{"formula": "C22H28Cl6O2Sn2", "sg": "P-1, #2", "xc": "HSE", "calculated minimum direct band gap [eV]": 3.67, "calculated electronic band gap E_g with SOC included [eV]": 3.62, "calculated smallest direct gap including spin–orbit coupling (SOC) [eV]": 3.67}
{"formula": "ZrNF", "sg": "P21/c", "xc": "HSE", "calculated minimum direct band gap [eV]": 3.75, "mass per unit volume [g cm⁻³]": 5.45, "energy relative to competing phases [meV per atom]": -95}
{"formula": "Ba3 In2 O9 Te1", "sg": "P-3m1, #164", "xc": "HSE", "calculated minimum direct band gap [eV]": 1.83, "calculated electronic band gap E_g with SOC included [eV]": 1.77, "calculated smallest direct gap including spin–orbit coupling (SOC) [eV]": 1.80}
{"formula": "Ga5 O14 Y3 Zr1", "sg": "P321, #150", "xc": "HSE", "calculated minimum direct band gap [eV]": 5.53, "calculated electronic band gap E_g with SOC included [eV]": 5.53}
{"formula": "B2 Ca1 H16 N4", "sg": "C2/m, #12", "xc": "HSE", "calculated minimum direct band gap [eV]": 7.32, "calculated electronic band gap E_g with SOC included [eV]": 7.24}
{"formula": "NbOF3 (niobium oxytrifluoride)", "sg": "P-421m, #113", "xc": "HSE", "calculated minimum direct band gap [eV]": 5.61, "calculated electronic band gap E_g with SOC included [eV]": 5.54}
{"formula": "Mg2 Po1 Se1", "sg": "I-42d, #122", "xc": "HSE", "calculated minimum direct band gap [eV]": 2.33, "calculated electronic band gap E_g with SOC included [eV]": 1.83, "calculated smallest direct gap including spin–orbit coupling (SOC) [eV]": 1.83}
{"formula": "Ba3 P4 Si2", "sg": "C2/c, #15", "xc": "r2SCAN+rVV10", "calculated minimum direct band gap [eV]": 1.13}
{"formula": "F6 Fr2 Na1 Y1", "sg": "Fm-3m, #225", "xc": "HSE", "calculated minimum direct band gap [eV]": 8.58, "calculated electronic band gap E_g with SOC included [eV]": 8.05, "calculated smallest direct gap including spin–orbit coupling (SOC) [eV]": 8.05}
{"formula": "rutile germanium dioxide", "xc": "BLYP", "calculated minimum direct band gap [eV]": 0.92, "experiment": "band gap = 4.68 eV (rutile, 10 K, optical absorption)"}
{"formula": "Cs3Li2CeBr8", "sg": "P-3m1", "xc": "HSE", "calculated minimum direct band gap [eV]": 4.14}
{"formula": "CoSn3(PO4)4", "sg": "Pm", "xc": "HSE", "calculated minimum direct band gap [eV]": 2.25, "calculated electronic band gap E_g with SOC included [eV]": 2.09}
{"formula": "As1 Na2 S3 Sb1 Se1", "sg": "P1, #1", "xc": "HSE", "calculated minimum direct band gap [eV]": 1.65}
{"formula": "Cr1 F8 In2 Sr1", "sg": "P-1, #2", "xc": "HSE", "calculated minimum direct band gap [eV]": 3.14}
{"formula": "Ge1 Se4 Zn2", "sg": "I-42m, #121", "xc": "HSE", "calculated minimum direct band gap [eV]": 2.53, "calculated electronic band gap E_g with SOC included [eV]": 2.40, "calculated smallest direct gap including spin–orbit coupling (SOC) [eV]": 2.40}
{"formula": "Mg3TeO6 (magnesium orthotellurate)", "sg": "R-3, #148", "xc": "HSE", "calculated minimum direct band gap [eV]": 5.34, "calculated electronic band gap E_g with SOC included [eV]": 5.11}
{"formula": "Sr2CrSnO6", "sg": "C2/m", "xc": "r2SCAN+U", "calculated minimum direct band gap [eV]": 0.38, "calculated electronic band gap E_g with SOC included [eV]": 0.38}
{"formula": "spinel silver tungstate", "xc": "GGA-PBEsol", "calculated minimum direct band gap [eV]": 1.47, "experiment": "band gap = 3.21 eV (powder, diffuse reflectance)"}
{"formula": "Cs4TiS4", "sg": "P42/nmc", "xc": "HSE", "calculated minimum direct band gap [eV]": 3.71, "calculated electronic band gap E_g with SOC included [eV]": 3.62}
{"formula": "Ba1 Ga2 O10 Sc2 Sr3", "sg": "Ama2, #40", "xc": "r²SCAN", "calculated minimum direct band gap [eV]": 3.11}
{"formula": "Br1 H2 K1", "sg": "Pmmn, #59", "xc": "HSE", "calculated minimum direct band gap [eV]": 6.14, "calculated electronic band gap E_g with SOC included [eV]": 5.99, "calculated smallest direct gap including spin–orbit coupling (SOC) [eV]": 5.99}
{"formula": "RbNa3Pa4S12", "sg": "Im-3", "xc": "r2SCAN+rVV10", "calculated minimum direct band gap [eV]": 2.00, "calculated electronic band gap E_g with SOC included [eV]": 1.72}
{"formula": "Dy6 O12 Re1", "sg": "R-3, #148", "xc": "HSE", "remark": "4f levels left out", "calculated minimum direct band gap [eV]": 1.72}
{"formula": "WO3N2H4", "sg": "P3221", "xc": "HSE", "calculated minimum direct band gap [eV]": 4.79, "calculated electronic band gap E_g with SOC included [eV]": 4.52, "calculated smallest direct gap including spin–orbit coupling (SOC) [eV]": 4.62}